Computed values

C12H14Br2N2O4Zn (space group P-1) was studied in r²SCAN+rVV10, where its field gradient Vzz (Zn) equals 1.96 ×10²¹ V/m², its field gradient's asymmetry (Zn) equals 0.84, its quadrupole coupling size (Zn) equals 5.80 MHz and its highest NQR line (Zn) equals 1.57 MHz.
The (010) surface of Mg3TeSe2 (space group Cc) (ending in MgTeSe over Mg, from the bulk band edges) was studied in r²SCAN+rVV10, where its surface ionization energy equals 6.35 eV.
Within DFT-r2SCAN, Zr3NiIrPtAl3 (space group P-6) is found to have a unscreened plasma energy of free electrons of 3.27 eV, a least unscreened plasma energy over polarisations of 0.93 eV, a lowest plasmon of 16.71 eV, a sunlight absorbed by an opaque piece of 43 %, a daylight through a 10 nm film of 17 % and a width of hyperbolic range of 0.50 eV.
Within r²SCAN+rVV10, the YbNiAl (10-10) surface (space group P-62m) (film 5.7 angstroms in thickness) is found to have a work function of 3.04 eV.
Within DFT-r2SCAN, Ca2Pt2Ga3Sn (space group Cm) is found to have an elastic constant (C46) of 1.9 GPa.
ScNiC (space group P42/mmc) was studied in DFT-r2SCAN, where its shear modulus equals 76.9 GPa, its Young's modulus equals 199 GPa, its Poisson ratio equals 0.29, its density equals 4.93 g/cm³, its hydrostatic bulk modulus equals 155 GPa and its universal anisotropy index equals 1.4.
Within HSE06+SOC, ordered Zr0.75Ti0.25S2 (space group R-3m) is found to have a undoped Seebeck coefficient with scattering by density of states (900 K) of -299 μV/K.
Interstitial H in Ba2ZrTiO6 (space group Fm-3m) (in the growth that favours it most) was studied in r²SCAN with HSE06 band edges (remark: further charges may be stable), where its formation energy with Fermi level at valence band top (charge +1) equals -1.37 eV, its formation energy with Fermi level at valence band top (charge 0) equals 2.34 eV and its formation energy with Fermi level at valence band top (charge -1) equals 6.69 eV.
SrTiIr (space group P4/nmm) was studied in DFT-r2SCAN, where its volume equals 25.6 Å³ per atom.
A Cs vacancy in CsLiHgS2 (space group Cmme) was studied in r²SCAN+rVV10 with HSE06 band edges (remark: further charges may be stable), where its zero phonon line (electron capture at charge 0) equals 2.74 eV, its relaxation energy (electron capture at charge 0) equals 0.95 eV, its mean phonon energy (electron capture at charge 0) equals 26 meV, its lower bound on the Huang Rhys factor (electron capture at charge 0) equals 36.5, its classical barrier to nonradiative capture (electron capture at charge 0) equals 0.84 eV and its emission peak if radiative (electron capture at charge 0) equals 1.79 eV.
Mobile electrons in Ca3Ga2As4 (space group Pnnm) was studied in HSE06+SOC, where its Seebeck coefficient at 600 K (doping 1e+18 per cm³) equals -475 μV/K, its Seebeck coefficient at 600 K (doping 1e+19 per cm³) equals -302 μV/K, its Seebeck coefficient at 600 K (doping 1e+20 per cm³) equals -170 μV/K and its Seebeck coefficient at 600 K (doping 1e+21 per cm³) equals -32 μV/K.
K2Nb4O11 (space group C2/c) was studied in DFT-r2SCAN, where its net magnetic moment equals 0.00 μB per atom.
As measured, CoMnO3 (R-3) has a saturation magnetisation of 0.161 T (ilmenite, 298 K). Within DFT-r2SCAN, CoMnO3 (space group R-3) is found to have a largest atomic moment of 2.48 μB, a magnetisation of 0.00 T and a lead of parallel spins over the best other order of -108 meV per magnetic atom.
Measurements on Zn3N2 (Ia-3) find an optical gap of 1.28 eV (film, optical transmission). zinc nitride (space group R-3m) was studied in DFT-HSE06, where its calculated band gap equals 0.28 eV.
Ba6As3Br2Cl (space group P-3m1) was studied in r²SCAN+rVV10, where its electrons per atom (filled shells, Br 4p) equals 5.8, its band centre from the valence band top (filled shells, Br 4p) equals -4.19 eV, its electrons per atom (filled shells, Cl 3p) equals 5.8 and its band centre from the valence band top (filled shells, Cl 3p) equals -4.62 eV.
Ba3Pd7Al2 (space group R-3m) was studied in DFT-r2SCAN, where its interband ε2 (3 eV) equals 10 and its interband ε2 (5 eV) equals 6.1.
Within r²SCAN with the coupling to phonons, La6ZnSi2 (space group Ama2) (spin-orbit: if heavy) is found to have a Sommerfeld coefficient γ in r2SCAN, with any correction for spin-orbit coupling of 52.11 mJ/(mol K²).
BeCd4Se3Te2 (space group Imm2) (at 3 gigapascals) was studied in PET-OMat-S (machine-learned potential), where its lowest optical phonon at the zone centre (negative if imaginary) equals 22.40 cm⁻¹.
Within r²SCAN+SOC, mobile electrons in SrSb2O4 (space group C2/m) is found to have a Seebeck coefficient at 300 K (doping 1e+18 per cm³) of -613 μV/K, a Seebeck coefficient at 300 K (doping 1e+19 per cm³) of -416 μV/K, a Seebeck coefficient at 300 K (doping 1e+20 per cm³) of -235 μV/K and a Seebeck coefficient at 300 K (doping 1e+21 per cm³) of -106 μV/K.
KPaP2 (space group R-3m) was studied in r²SCAN+rVV10, where its field gradient Vzz (P) equals 2.16 ×10²¹ V/m² and its field gradient's asymmetry (P) equals 0.00.
the GaSb(110)/Cu2O(110) heterointerface, fit 2 was studied in r²SCAN+rVV10 with HSE06 band edges, where its valence offset (film less substrate) equals 0.855 eV and its conduction offset (film less substrate) equals -0.483 eV.
CaAu2Sn (space group Fm-3m) was studied in DFT-r2SCAN, where its interband ε2 (3 eV) equals 4.5 and its interband ε2 (5 eV) equals 6.1.
Within r²SCAN with HSE06 band edges, Fe at the Ge position in ordered BeGe0.5Si0.5As2 (space group I-4) (Δμ at the growth limit of lowest defect ΔHf) is found to have a formation energy with Fermi level at valence band top (charge +1) of 1.85 eV, a formation energy with Fermi level at valence band top (charge 0) of 1.49 eV, a formation energy with Fermi level at valence band top (charge -1) of 1.83 eV and a formation energy with Fermi level at valence band top (charge -2) of 3.13 eV.
Within DFT-r2SCAN, Sr2Ni4InAs3 (space group P-4m2) is found to have a permittivity at 633 nm (ε1) of -4.4 and a permittivity at 633 nm (ε2) of 11.